Calculated properties

orthorhombic zinc hydroxyfluoride (space group Pnma)
functional: r2SCAN meta-GGA
elastic constant (C44): 21.0 GPa
elastic constant (C55): 36.0 GPa
elastic constant (C66): 35.7 GPa

C54 titanium digermanide, -0.5% strain applied along the [001] axis
functional: HSE06 hybrid DFT
lowest optical phonon at the zone centre (negative if imaginary): 95.53 cm⁻¹

orthorhombic HgGeBiSb (space group I2_12_12_1), periodic 1/1 multilayer
functional: SevenNet-l3i5 (machine-learned potential)
elastic Debye temperature: 101.7 K

monoclinic CaCo2P2O8 (space group C2/c)
functional: r2SCAN+U
other spins edge below the valence band top: 0.17 eV
other spins edge above the conduction band bottom: 0.73 eV

CsTlHgBr4 (space group P21/m)
functional: r2SCAN+rVV10
hole mass (along b): 1.3 m_e
hole mass (at 10° from the normal to the bc plane): 3.0 m_e
hole mass (at 10° from c): 4.0 m_e

monoclinic C6H8CdI2N4 (space group C2/c)
functional: HSE06 hybrid DFT
theoretical band gap: 4.43 eV

monoclinic yttrium nickel gallium germanide (Y6NiGa3Ge2) (space group P2_1/m), (001)-oriented surface
functional: RPBE
remark: on (001), with the saddle 0.62 eV below the gas
barrier to splitting gaseous N2 in RPBE: 0.00 eV

monoclinic LaAsO(111) surface (space group P2_1/m)
functional: r2SCAN meta-GGA
work function: 3.63 eV

La3Pt4 (space group R-3), neutral Pt vacancy, site 3b at 0 0 0.5, Pt-rich
functional: r2SCAN meta-GGA
unrelaxed formation energy: 1.69 eV
change of net moment: 0.0 μB

GeP2S6 (space group R3)
functional: r2SCAN+rVV10 and r2SCAN
remark: signs depend on the cell's orientation
piezoelectric strain coefficient (d11): -0.1 pC/N
piezoelectric strain coefficient (d14): -3.3 pC/N
piezoelectric strain coefficient (d15): 5.8 pC/N
piezoelectric strain coefficient (d22): -3.5 pC/N
piezoelectric strain coefficient (d31): -0.2 pC/N
piezoelectric strain coefficient (d33): 1.4 pC/N

orthorhombic lanthanum scandium silicide (LaScSi3) (space group Cmcm)
functional: r2SCAN meta-GGA
field gradient Vzz (La): -3.88 ×10²¹ V/m²
field gradient's asymmetry (La): 0.21
quadrupole coupling size (La): 19.3 MHz
highest NQR line (La): 4.12 MHz
field gradient Vzz (Sc): -1.50 ×10²¹ V/m²
field gradient's asymmetry (Sc): 0.48

zinc-blende BP (space group F-43m)
functional: r2SCAN+D3
remark: without LO-TO splitting
highest zone-center phonon: 829 cm-1
lab value: highest zone-centre phonon 794 cm⁻¹ (zinc blende, 300 K, Raman scattering)

B20 cobalt monosilicide (space group P2_13)
functional: r2SCAN meta-GGA
theoretical band gap: 0.00 eV

I41/amd YSi2(103) on R-3m SrCN2(01-12)
functional: r2SCAN+rVV10 with HSE06 band edges
remark: this method failed a lab check: a barrier's change between two metals on one substrate
electron barrier: 2.10 eV
hole barrier: 2.31 eV

AgCuZnSiTe4 (space group I-4), electrons
functional: r2SCAN+SOC
remark: The undoped crystal's own electrons and holes change the coefficient by 10 μV/K or more up to 10¹⁸ per cm³ at 600 K and up to 10¹⁹ at 900 K, and the second set's often at heavier doping and lower temperature too. Those values hang on the gap, and on giving electrons and holes the same relaxation time. r2SCAN usually makes a gap too narrow. HSE06 gives these bands a gap of 0.79 eV
highest power factor over relaxation time (with a coefficient of at least 100 microvolt per K, 600 K): 15 ×10¹⁰ W/(m K² s)
highest power factor over relaxation time (with a coefficient of at least 100 microvolt per K, 900 K): 28 ×10¹⁰ W/(m K² s)

Cr3Si (space group Pm-3n), -2.4% biaxial strain in the (001) plane
functional: PET-OMat-S (machine-learned potential)
remark: without LO-TO splitting
highest zone-center phonon: 457 cm-1

rhombohedral gallium tin sulfide (Ga4SnS8) (space group R3m)
functional: HSEsol
theoretical least direct gap: 1.66 eV
theoretical band gap with spin-orbit coupling: 1.51 eV
density: 4.26 g/cm³
energy above competing phases: 89 meV/atom

rock-salt neodymium nitride(210) surface, half a plane of NdN termination above NdN
functional: r2SCAN meta-GGA
outer atoms move out from slab middle (Nd): -0.06 Å
outer atoms move out from slab middle (N): -0.20 Å

orthorhombic YSc5Ir6 intermetallic (space group Cmmm)
functional: r2SCAN meta-GGA
electrons per atom (filled shells, Y 4d): 2.3
band centre from the Fermi level (filled shells, Y 4d): -3.26 eV
electrons per atom (filled shells, Sc 3d): 1.8
band centre from the Fermi level (filled shells, Sc 3d): -2.99 eV
electrons per atom (filled shells, Ir 5d): 8.1
band centre from the Fermi level (filled shells, Ir 5d): -3.04 eV

MnTa2O6 (space group P42/mnm)
functional: r2SCAN+U
volume: 11.8 Å³/atom
lab value: MnTa2O6 (Pbcn): volume 11.71 Å³/atom (diffraction)

TaCu3 (space group Pm-3m)
functional: r2SCAN meta-GGA
density of states within about 0.2 eV of the Fermi level: 1.391 states/eV per atom
mean Fermi velocity: 2.527 10⁵ m/s

tetragonal cesium rubidium thallium iodide (CsRbTl2I8) (space group I-4)
functional: r2SCAN+rVV10
quadrupole coupling size (Rb): 1.81 MHz
highest NQR line (Rb): 0.907 MHz

Ba6PtS5 (space group C2/m), at 300 K
functional: r2SCAN+rVV10
median free path (heat carriers): 74 nm
median speed (heat carriers): 1.8 km/s
median lifetime (heat carriers): 37 ps

rhombohedral GST124 (space group R-3m), biaxially strained by +4.5% in the (0001) plane, cell otherwise fixed
functional: DFT (PBEsol)
remark: doubtful
energy relative to the unstrained cell: 37.60 meV/atom